With r²SCAN, we obtain for NiPt₂Zn₃ [P4/mmm, No. 123] a volume of 13.3 Å³/atom.

Calculations on Pd₂ScSi₂ [I4/mmm, No. 139] with r²SCAN yield a volume of 16.0 Å³/atom.

Calculations on Co₄Fe₃Ni₃ [P3m1, No. 156] with MACE-MPA-0 (machine-learned potential) yield a volume of 11.3 Å³/atom.

Experiment gives WB (I41/amd) a volume of 10.27 Å³/atom (diffraction). Calculations on beta-WB [Cmcm] with DFT-LDA yield a volume of 10.2 Å³/atom.

With r2SCAN+rVV10, we obtain for Br₄Rb₂Se [I4/mmm, No. 139] a volume of 36.6 Å³/atom.

Calculations on Hf₂O₈Pb₂Zr [C2/m, No. 12] (at p = 5 GPa) with PET-OMat-S (machine-learned potential) yield a volume of 15.2 Å³/atom.

Calculations on C₂MgSbV₄ [P6̄m2, No. 187] with SevenNet-0 (machine-learned potential) yield a volume of 13.5 Å³/atom.

With PET-MAD-S 1.6 (machine-learned potential), we obtain for FrRb₂TaTe₄ [P4̄2m, No. 111] (P222 site ordering, fraction of unlike pairs = 67%) a volume of 46.1 Å³/atom.

Calculations on Ga₃InS₆ [Pc, No. 7] with r2SCAN+rVV10 yield a volume of 22.5 Å³/atom.

With r²SCAN, we obtain for BRh₆Zn₂ [Fm3̄m, No. 225] a volume of 13.2 Å³/atom.

With r²SCAN, we obtain for Ga₂LaRu₂Y [P3̄m1, No. 164] a volume of 20.9 Å³/atom.

With r²SCAN, we obtain for Co₇Fe [Fm3̄m, No. 225] a volume of 11.0 Å³/atom.

With r²SCAN, we obtain for ThSn2N [P4/nmm] a volume of 23.8 Å³/atom.

With r²SCAN, we obtain for Ba₄GaNb₃O₁₂ [Im3̄m, No. 229] a volume of 13.5 Å³/atom.

Calculations on Hf3RuZn2 [P4/mmm] with LAK (remark: doubtful: the cell isn't fully relaxed) yield a volume of 18.1 Å³/atom.

With r²SCAN, we obtain for Al₃Cu₂Nb [P4/mmm, No. 123] a volume of 14.1 Å³/atom.